{"compound": "NbCa2O4", "space_group": "Pbam", "method": "r²SCAN", "atomic volume [Å³ per atom]": 12.8}
{"compound": "FeSr2O3Br", "space_group": "P4/nmm", "experimental value": "volume = 16.72 Å³/atom (diffraction)", "method": "r2SCAN+U+rVV10", "atomic volume [Å³ per atom]": 16.7}
{"compound": "C20H28CuN10O8", "space_group": "P-1", "method": "r2SCAN+rVV10", "atomic volume [Å³ per atom]": 8.9}
{"compound": "CaY2Mg", "space_group": "P4mm", "method": "r²SCAN", "atomic volume [Å³ per atom]": 32.8}
{"compound": "nickel germanide", "space_group": "P4/nmm", "experimental value": "NiGe (Pnma): volume = 13.40 Å³/atom (diffraction)", "method": "BLYP", "atomic volume [Å³ per atom]": 14.5}
{"compound": "Pb3Cd2S3Se2", "space_group": "R-3m", "method": "WC", "atomic volume [Å³ per atom]": 24.3}
{"compound": "AuY2Ca", "space_group": "Cmcm", "method": "r²SCAN", "atomic volume [Å³ per atom]": 30.1}
{"compound": "Al8Cu6PbCaO24", "space_group": "Pm-3", "method": "r²SCAN", "atomic volume [Å³ per atom]": 9.0}
{"compound": "Hf6Ga2B", "space_group": "P4/mmm", "method": "r²SCAN", "atomic volume [Å³ per atom]": 19.1}
{"compound": "Mg2Sn3S3Se2", "space_group": "R-3m", "method": "optB88-vdW", "atomic volume [Å³ per atom]": 23.4}
{"compound": "FeWB", "space_group": "Pnma", "method": "r²SCAN", "atomic volume [Å³ per atom]": 10.5}
{"compound": "Cu2BaO2", "space_group": "I4_1/amd", "system": "+1% biaxial strain in the (001) plane", "experimental value": "unstrained Cu2BaO2 (I41/amd): volume = 16.48 Å³/atom (diffraction)", "method": "GGA-PBEsol", "atomic volume [Å³ per atom]": 16.3}
{"compound": "LaLiS2", "space_group": "R3m", "method": "vdW-DF-C09", "atomic volume [Å³ per atom]": 24.0}
{"compound": "TiRh5", "space_group": "Cmmm", "system": "at 10 GPa", "method": "LDA", "atomic volume [Å³ per atom]": 13.0}
{"compound": "Sn3Ga3Mg8", "space_group": "P-1", "method": "r²SCAN", "atomic volume [Å³ per atom]": 21.4}
{"compound": "MnFeCoGe", "space_group": "F-43m", "method": "r²SCAN", "atomic volume [Å³ per atom]": 12.1}